First-principles data

Crystal  Space group  expt.  Method  Magnetic moment [μB/atom]
YScIn2  P4/mmm  -  r2SCAN meta-GGA  0.00
BaTiTeO<sub>6</sub>  #163  -  r2SCAN meta-GGA  0.00
Co<sub>4</sub>Ni<sub>3</sub>Pd  #123  -  r2SCAN meta-GGA  1.27
Rb2KPuCl6  P21/c  -  r²SCAN+rVV10  0.50
VWIn  #129  -  r2SCAN meta-GGA  0.00
Mn<sub>2</sub>FeSn  #216  Mn2FeSn (alloy, P63/mmc): saturation moment per atom = 1.045 μB (5 K, neutron powder diffraction)  HSE06 hybrid DFT  2.84
AgBi<sub>2</sub>F<sub>12</sub>  #2  -  r²SCAN+rVV10  0.00
Ca<sub>2</sub>IrGe<sub>2</sub>  #12  -  r2SCAN meta-GGA  0.00